{"formula": "rhombohedral KYTe2", "sg": "R-3m", "xc": "r2SCAN and r2SCAN+rVV10", "static dielectric constant κ": 11}
{"formula": "monoclinic Ta4Mo2Ga3C3", "sg": "C2/c", "xc": "DFT-r2SCAN", "Ta 5d partial density of states at the Fermi level per eV per Ta atom": 0.48, "Mo 4d partial density of states at the Fermi level per eV per Mo atom": 1.01, "Ga 4s partial density of states at the Fermi level per eV per Ga atom": 0.040, "Ga 4p partial density of states at the Fermi level per eV per Ga atom": 0.14, "C 2p partial density of states at the Fermi level per eV per C atom": 0.093}
{"formula": "triclinic Y2TaTe5", "sg": "P-1", "xc": "r2SCAN+rVV10", "E_f [eV per atom]": -1.1}
{"formula": "tetragonal LaPdAgAl2", "sg": "P4/nmm", "xc": "DFT-r2SCAN", "CIELAB lightness": 80, "CIELAB a*": -4, "b* coordinate in CIELAB colour space": 8, "chroma (C*_ab)": 9}
{"formula": "triclinic Cs2Li2TiO4", "sg": "P-1", "case": "hole transport", "xc": "r2SCAN with spin–orbit coupling", "remark": "The holes are so heavy that they may hop rather than move in bands, which the calculation assumes", "maximum power factor divided by relaxation time at 300 K [×10¹⁰ W/(m K² s)]": 7.3, "maximum power factor divided by relaxation time at 600 K [×10¹⁰ W/(m K² s)]": 9.0, "maximum power factor divided by relaxation time at 900 K [×10¹⁰ W/(m K² s)]": 9.7}
{"formula": "monoclinic Fe2As3P", "sg": "Pm", "case": "iron-57 Mössbauer spectra", "xc": "DFT-r2SCAN", "average Mössbauer isomer shift with respect to α-iron [mm/s]": 0.20}
{"formula": "orthorhombic La8InAl2", "sg": "Immm", "xc": "DFT-r2SCAN", "volume-normalized absorption cross section of a small nanosphere in water (400–700 nm) [μm²/μm³]": 16, "volume-normalized absorption cross section of a small nanosphere in water (700–1350 nm) [μm²/μm³]": 3.8}
{"formula": "tetragonal Au8Ag", "sg": "I4/mmm", "case": "-0.5% uniaxial strain along [110]", "xc": "DFT-r2SCAN", "DOS within ~0.2 eV of E_F [states/eV per atom]": 0.236}
{"formula": "KNO2", "sg": "P21/c", "xc": "DFT-HSE06", "computed bandgap energy [eV]": 4.5}
{"formula": "monoclinic Na2ThGeSe4", "sg": "P2/m", "xc": "r2SCAN+rVV10", "m_h* (6° from a) [mₑ]": 0.27, "hole effective mass along the b axis [mₑ]": 1.2, "hole effective mass at 6° from the normal to the ab plane [mₑ]": 1.4}
{"formula": "ilmenite-type sodium metaniobate", "sg": "R-3", "lab value": "NaNbO3 (Pbcm): smallest direct gap 4.45 eV (295 K, spectroscopic ellipsometry); NaNbO3 (orthorhombic perovskite, Pbcm): band gap 3.45 eV; NaNbO3 (orthorhombic, Pbcm): density 4.55 g/cm³", "xc": "DFT-HSE06", "computed E_g^dir [eV]": 5.77, "computed band-gap energy (incl. SOC) [eV]": 5.75, "mass density [g/cm^3]": 4.22, "energy above the convex hull of competing phases [meV/atom]": -61}
{"formula": "orthorhombic Pt4Pd3", "sg": "Immm", "case": "neutral platinum vacancy (next to 5 Pd and 7 Pt), 35-atom cell", "xc": "DFT-r2SCAN", "DOS within ~0.4 eV of E_F [states/eV per atom]": 1.512}
{"formula": "trigonal KInO2", "sg": "P-3m1", "xc": "SevenNet-0 (machine-learned potential)", "average volume per atom [A^3/atom]": 15}
{"formula": "orthorhombic BaTiOF4", "sg": "Pbcm", "xc": "DFT-r2SCAN", "average partial charge on barium by Bader partitioning [e]": 1.76, "average partial charge on titanium by Bader partitioning [e]": 2.45, "average partial charge on oxygen by Bader partitioning [e]": -1.17, "average partial charge on fluorine by Bader partitioning [e]": -0.76}
{"formula": "BiNbO4", "sg": "C2", "xc": "HSE06+BSE", "ground-state direct-exciton binding energy [eV]": 0.495, "photon energy of the first optically allowed exciton resonance [eV]": 4.046, "threshold energy for strong absorption (10 per micrometer) [eV]": 3.869, "optical reflectivity at a wavelength of 589 nm [%]": 17.25, "refractive index at 589 nm": 2.421}
{"formula": "tetragonal HfMoN", "sg": "P4/nmm", "xc": "DFT-r2SCAN", "DOS(E_F) (with SOC) [per eV per atom]": 0.35}
{"formula": "La3YSb4", "sg": "Cmmm", "case": "neutral O interstitial, 32-atom cell, from the pure elements", "xc": "DFT-r2SCAN", "ΔE_f [eV]": -2.6}
{"formula": "rhombohedral RaSr3I8", "sg": "R-3m", "xc": "r2SCAN+rVV10", "E_f [eV per atom]": -1.9}
{"formula": "rhombohedral Na2ScPuO6", "sg": "R-3", "xc": "r2SCAN+U", "computed E_g^dir [eV]": 2.15, "computed band-gap energy (incl. SOC) [eV]": 1.78}
{"formula": "tetragonal MgTaSn", "sg": "P4/nmm", "xc": "DFT-r2SCAN", "modulus of rigidity [GPa]": 37.3, "elastic modulus (E) [GPa]": 98.5, "Poisson's ratio": 0.32, "mass density [g/cm^3]": 8.54, "bulk modulus of elasticity [GPa]": 91.5, "universal anisotropy factor A_U": 3.5}
{"formula": "tetragonal CuGa2AsS2", "sg": "I-4m2", "case": "hole transport", "xc": "HSE06 with spin–orbit coupling", "S at carrier concentration 1e+18 cm⁻³ and T = 900 K [μV K⁻¹]": 694, "S at carrier concentration 1e+19 cm⁻³ and T = 900 K [μV K⁻¹]": 501, "S at carrier concentration 1e+20 cm⁻³ and T = 900 K [μV K⁻¹]": 308, "S at carrier concentration 1e+21 cm⁻³ and T = 900 K [μV K⁻¹]": 136}
{"formula": "rhombohedral Ba2CaPt7Al2", "sg": "R-3m", "xc": "DFT-r2SCAN", "average partial charge on barium by Bader partitioning [e]": 1.24, "average partial charge on calcium by Bader partitioning [e]": 1.47, "average partial charge on platinum by Bader partitioning [e]": -1.17, "average partial charge on aluminum by Bader partitioning [e]": 2.11}
{"formula": "tetragonal FeCo2InC", "sg": "P4/mmm", "xc": "DFT-r2SCAN", "elastic constant C11 [GPa]": 335, "elastic constant C12 [GPa]": 134, "elastic constant C13 [GPa]": 99.0, "elastic constant C33 [GPa]": 378, "elastic constant C44 [GPa]": 62.6, "elastic constant C66 [GPa]": 104}
{"formula": "triclinic MnSnO(PO4)", "sg": "P-1", "xc": "r2SCAN+U", "magnitude of the spin contribution to the manganese magnetic moment in the presence of SOC [μB]": 4.21}
{"formula": "monoclinic LiCaGaP2", "sg": "C2/m", "xc": "DFT-r2SCAN", "nearest-neighbour bond length d(Ga–P) [angstrom]": 2.40, "nearest-neighbour bond length d(Li–P) [angstrom]": 2.48, "nearest-neighbour bond length d(Ca–P) [angstrom]": 2.86}
{"formula": "hexagonal La3WO6(BO3)", "sg": "P63", "case": "(11-20) facet, terminated by La over La and 2 O, from the bulk band edges", "xc": "DFT-r2SCAN", "surface ionization potential (IP) [eV]": 5.2}
{"formula": "Cmcm ZrSi(010)/Pm-3m SrTiO3(100) interface", "xc": "r2SCAN+rVV10", "closest atomic contact across the interface [angstrom]": 1.86, "interfacial dipole [eV]": 0.41}
{"formula": "monoclinic YInTe2", "sg": "P2/m", "xc": "r2SCAN+rVV10", "elastic constant C46 [GPa]": 0.6}
{"formula": "tetragonal TiCuSiAs", "sg": "P4/nmm", "xc": "DFT-r2SCAN", "main component V_zz of the EFG tensor at Ti [×10²¹ V/m²]": 0.10, "Ti-site field-gradient asymmetry parameter": 0.00, "Ti quadrupolar coupling constant C_Q (absolute value) [MHz]": 0.627, "highest Ti NQR frequency [MHz]": 0.134, "main component V_zz of the EFG tensor at Cu [×10²¹ V/m²]": 2.45, "Cu-site field-gradient asymmetry parameter": 0.00}
{"formula": "monoclinic BaLaAu2Sn2", "sg": "C2/m", "xc": "DFT-r2SCAN", "remark": "doubtful: it relaxed to a cell whose proportions differ from the given one's by over 8%", "DOS within ~0.4 eV of E_F [states/eV per atom]": 0.624}
{"formula": "monoclinic Sr3Ga2P4", "sg": "C2/c", "lab value": "density 3.931 g/cm³ (monoclinic, single crystal, 200 K, X-ray density)", "xc": "DFT-HSE06", "computed E_g^dir [eV]": 1.88, "computed band-gap energy (incl. SOC) [eV]": 1.77, "mass density [g/cm^3]": 3.89, "energy above the convex hull of competing phases [meV/atom]": -15}
{"formula": "rhombohedral HfCoNiSi3", "sg": "R3m", "case": "+1% biaxial strain in the (0001) plane", "xc": "DFT-PBEsol", "DOS within ~0.2 eV of E_F [states/eV per atom]": 0.365, "E_strained − E_unstrained [meV/atom]": 2.235, "average in-plane normal stress (+ tensile, − compressive) [GPa]": 2.596}